## CaBi4O9 (P2/c), holes
HSE06 + SOC results
S at carrier concentration 1e+18 cm⁻³ and T = 900 K: 775 μV/K
S at carrier concentration 1e+19 cm⁻³ and T = 900 K: 577 μV/K
S at carrier concentration 1e+20 cm⁻³ and T = 900 K: 379 μV/K
S at carrier concentration 1e+21 cm⁻³ and T = 900 K: 185 μV/K

## LiNbO3-type magnesium titanate (R3c), +1% (0001) biaxial strain
HLE16 results
remark: doubtful
conduction-band effective mass: 2.30 mₑ

## monoclinic C15H17FN2O5 (P21)
r²SCAN+rVV10 results
E(VB) − E(VB−1): 0.04 eV

## glaserite-type K3ErV2O8 (P-3m1)
r²SCAN results
frequency ω of the strongest infrared-active mode: 761 1/cm
integrated molar absorption coefficient of the strongest IR band: 6216 km/mol
sum of infrared (IR) band intensities: 10872 km/mol
largest ωLO among the polar modes: 1011 1/cm

## orthorhombic Ti2Cr (Cmcm), -0.5% (001) biaxial strain
SevenNet-l3i5 (machine-learned potential) results
lowest zone-centre optic mode frequency (negative when imaginary): 113.0 1/cm

## Rb2SiS3 (C2/m)
r²SCAN+rVV10 results
ratio of bulk to shear moduli (K/G): 2.27
longitudinal elastic wave velocity (vl): 3.45 km/s
speed of sound (transverse waves): 1.82 km/s
mean sound speed: 2.03 km/s
Debye temperature TD: 197 K
κL,min: 0.42 W/(m·K)

## half-Heusler HfRhAs (F-43m), neutral Rh vacancy, 24-atom cell, from the pure elements
GGA-PBEsol results
energy of formation: 2.40 eV

## hexagonal tungsten dinitride (P-6m2)
r²SCAN results
ΔEf: -0.36 eV/atom

## triclinic AlSe2 (P-1)
r²SCAN+D3(BJ) results
unit-cell edge length a: 3.832 Å
c-axis lattice parameter: 7.724 Å
density ρ: 3.950 g cm⁻³
average nearest-neighbor distance ⟨dNN⟩: 2.359 Å
mean Al–neighbor distance (4 nearest neighbors): 2.416 Å

## calcium titanate-type magnesium aluminate
r²SCAN+D3(BJ)-ATM results
remark: without LO-TO splitting
highest optical phonon frequency at Γ: 814 1/cm
experiment: MgAl2O4 (cubic spinel, Fd-3m): highest zone-centre phonon 768 cm⁻¹ (single crystal, confocal Raman)

## orthorhombic Sn3Si7 (Imm2)
r²SCAN results
density of states within about 0.4 eV of the Fermi energy: 0.083 states/eV per atom

## Mg5Ni (P-62m), neutral Mg-on-Ni antisite, 36-atom cell, Ni-rich
MS-B86bl results
remark: doubtful: it includes the strain energy of another functional's geometry
energy of formation: 0.20 eV

## Zr2TiPd4Sb4 (I-42m)
HSE results
theoretical E_gap: 0.77 eV

## spinel Y2MgS4 (Fd-3m), Ni on Mg's site, in the growth that favours it most
r²SCAN with HSE06 band edges results
defect formation energy at the valence band maximum (q = +4): 0.65 eV
defect formation energy at the valence band maximum (q = +3): 0.73 eV
defect formation energy at the valence band maximum (q = +2): 1.32 eV
defect formation energy at the valence band maximum (q = +1): 0.48 eV
defect formation energy at the valence band maximum (q = 0): 1.00 eV
defect formation energy at the valence band maximum (q = -1): 3.28 eV

## InAs/AlSb0.875As0.125, coherently strained to (110)-oriented GaSb
HSE06 + SOC results
conduction band offset Ec(second layer) − Ec(first layer): 1.41 eV
valence band offset Ev(first layer) − Ev(second layer): -0.144 eV
theoretical bandgap of the first layer: 0.253 eV
theoretical bandgap of the second layer: 1.52 eV

## triclinic Ni7PtSi8 (P-1), dilute-limit Bi incorporation
r²SCAN results
dissolution energy of bismuth: 2.26 eV
heat of solution of bismuth at its solubility limit: 2.26 eV
ΔV per Bi atom: 13.4 Å3

## 3R-ZIS, +0.5% (0001) biaxial strain
optB88-vdW+U results
total energy per atom referenced to zero strain: 0.338 meV atom⁻¹
mean in-plane stress σ∥ (positive = tensile): 0.575 GPa

## monoclinic Cs2SnPoSe2 (C2/m)
r²SCAN+rVV10 results
mean Bader effective charge QB of Cs: 0.79 e
mean Bader effective charge QB of Sn: 1.03 e
mean Bader effective charge QB of Po: -0.69 e
mean Bader effective charge QB of Se: -0.96 e

## chalcopyrite Ga2AsP, V_P
DD-RSH-CAM results
remark: further charges may be stable
transition level ε(3+/+) measured from the VBM: 0.03 eV
transition level ε(3+/+) measured down from the CBM: 2.10 eV
transition level ε(+/-) measured from the VBM: 0.93 eV
transition level ε(+/-) measured down from the CBM: 1.20 eV
transition level ε(-/3-) measured from the VBM: 1.97 eV
transition level ε(-/3-) measured down from the CBM: 0.16 eV

## Sb4S5Te (C2/m)
PET-OMAD-S (machine-learned potential) results
bulk elastic modulus: 22 GPa

## Sr2Pd3O8 (R-3m)
r²SCAN + SOC results
remark: The undoped crystal's own electrons and holes change the coefficient by 10 μV/K or more up to 10¹⁸ per cm³ at 600 K and up to 10¹⁹ at 900 K, and the second set's often at heavier doping and lower temperature too. Those values, of which some even have their sign reversed, hang on the gap, and on giving electrons and holes the same relaxation time. r2SCAN usually makes a gap too narrow. HSE06 gives these bands a gap of 2.35 eV
thermoelectric power of the undoped crystal at 600 K with density-of-states scattering: 237 μV/K
thermoelectric power of the undoped crystal at 900 K with density-of-states scattering: 76 μV/K

## cubic CsRbO (F-43m)
GGA-PBEsol results
lowest zone-centre optic mode frequency (negative when imaginary): 100.1 1/cm
ε∞ (isotropic average): 4.056
static refractive index n(0) averaged over directions: 2.014
optical birefringence (extraordinary minus ordinary): 0.000

## tetradymite-type Bi2Te2Se (R-3m), +3.6% shear deformation between [11-20] and [1-100]
HSE06+D3(BJ) results
lowest zone-centre optic mode frequency (negative when imaginary): 39.89 1/cm

## orthorhombic BaHgSe2 (Pmc21)
BLYP results
ΔEf: -1.14 eV/atom

## monoclinic BaSi2TeO8 (C2/m)
r²SCAN results
electric field gradient Vzz at Ba: -13.1 ×10²¹ V/m²
asymmetry parameter η of the Ba EFG tensor: 0.12
magnitude of CQ(Ba): 74.8 MHz
position of the highest-frequency peak in the barium NQR spectrum: 37.5 MHz
electric field gradient Vzz at Si: -4.81 ×10²¹ V/m²
asymmetry parameter η of the Si EFG tensor: 0.07

## trigonal Tl3CaNi2F9 (P-3m1)
HSE results
theoretical smallest direct gap: 5.22 eV
theoretical E_gap with SO coupling: 4.94 eV

## pyrochlore indium germanate
MN12-SX results
theoretical Eg (direct): 2.246 eV
experiment: In2Ge2O7 (C2/m): band gap 4.43 eV

## orthorhombic La4AuGaN (Cmcm)
r²SCAN results
ΔEf: -0.87 eV/atom

## monoclinic Ca2N2Br (C2/c), +1% (010) biaxial strain
HSE results
remark: doubtful: the average over energy may be far from the value at the Fermi level itself, and can even change the other way
density of states within about 0.2 eV of the Fermi energy: 0.119 states/eV per atom

## trigonal BaGeIrO6 (P312)
HSE results
theoretical smallest direct gap: 1.71 eV

## rhombohedral Sb2TeS2 (R3m)
r²SCAN + SOC results
remark: The undoped crystal's own electrons and holes change the coefficient by 10 μV/K or more up to 10¹⁸ per cm³ at 600 K and up to 10¹⁹ at 900 K, and the second set's often at heavier doping and lower temperature too. Those values hang on the gap, and on giving electrons and holes the same relaxation time. r2SCAN usually makes a gap too narrow. HSE06 gives these bands a gap of 0.70 eV
thermoelectric power of the undoped crystal at 600 K with density-of-states scattering: -257 μV/K
thermoelectric power of the undoped crystal at 900 K with density-of-states scattering: -227 μV/K

## hexagonal Ti2CAs (P63/mmc)
r²SCAN results
electric field gradient Vzz at Ti: -0.11 ×10²¹ V/m²
asymmetry parameter η of the Ti EFG tensor: 0.00
magnitude of CQ(Ti): 0.654 MHz
position of the highest-frequency peak in the titanium NQR spectrum: 0.140 MHz
electric field gradient Vzz at C: 0.13 ×10²¹ V/m²
asymmetry parameter η of the C EFG tensor: 0.00